DFT results

HSE06 gives Ag3AsO4 (R3c) a computed band-gap energy of 1.42 eV. Measurements on Ag3AsO4 (P-43n) find a band gap of 1.55 eV (powder, diffuse reflectance). sX-LDA gives triclinic BaSc₂Te₄O₁₂ (P1̄) ([100] axis strained uniaxially by -1.2%) a strong-absorption onset (α = 10 μm⁻¹) of 4.785 eV, a reflectivity at 589 nm of 10.73 %, a real refractive index (589 nm) of 1.974, an extinction coefficient k at 589 nm of 0.000, a real refractive index (193 nm) of 2.357 and an extinction coefficient k at 193 nm of 0.875. r²SCAN predicts that Cu2Au4Al (I4/mmm) has a shear modulus of 34.4 GPa, a modulus of elasticity of 95.3 GPa, a negative ratio of transverse to axial strain of 0.38, a theoretical density of 13.6 g/cc, a K of 137 GPa and a universal anisotropy index A^U of 2.6. r²SCAN gives a neutral Co vacancy in Co3Si (P63/mmc) (Co-rich) a formation energy without structural relaxation of 1.21 eV and a ΔM_tot of -1.2 μ_B. r²SCAN predicts that tetragonal LaBiCu₂O₂Se₂ (P4mm) has a max. longitudinal piezo coefficient e of 1.73 C m⁻², a maximum longitudinal piezoelectric coefficient d_33* of 51.6 pC/N, a maximum shear piezoelectric coefficient d of 133 pC/N, a hydrostatic charge coefficient d_h (absolute value) of 2.1 pC/N, a max. longitudinal piezo voltage constant g of 91.2 mV m/N and a maximum k_t² of 5.8 %. r²SCAN+rVV10 with HSE06 band edges gives cubic Si(110) grown on tetragonal AlGaAs₂(112) [zincblende (110)], coincidence cell 3 (remark: not checked against measurements) a valence band offset of Si with respect to AlGaAs₂ of 0.01 eV and a conduction band offset of Si with respect to AlGaAs₂ of -0.63 eV. HSE06 gives orthorhombic Sc₃Hf₂TiIr₆ (Cmmm) a volume per atom of 16.6 Å³/atom. r²SCAN predicts that tetragonal TcAuAl₂ (P4/mmm) has a real permittivity ε′ at 633 nm of 0.97 and an imaginary part of the dielectric function at 633 nm of 19. r²SCAN gives MgV2Ir3 (P4/mmm) a C_abs/V of a small sphere in water (400–700 nm) of 10 μm²/μm³ and a C_abs/V of a small sphere in water (700–1350 nm) of 3.8 μm²/μm³. r²SCAN predicts that rhombohedral SrNiZnGa (R3m) has a volume per atom of 21.0 Å³/atom. r²SCAN predicts that trigonal AgPtAsO₆ (P3̄1c) has an As–O nearest-neighbor distance of 1.85 Å, a Pt–O nearest-neighbor distance of 1.97 Å and an Ag–O nearest-neighbor distance of 2.25 Å. r²SCAN predicts that monoclinic NiInS₂ (Cc) has an orbital-resolved DOS at E_F for Ni 3d (eV⁻¹ per Ni atom) of 0.58, an orbital-resolved DOS at E_F for In 5s (eV⁻¹ per In atom) of 0.022, an orbital-resolved DOS at E_F for In 5p (eV⁻¹ per In atom) of 0.036 and an orbital-resolved DOS at E_F for S 3p (eV⁻¹ per S atom) of 0.054.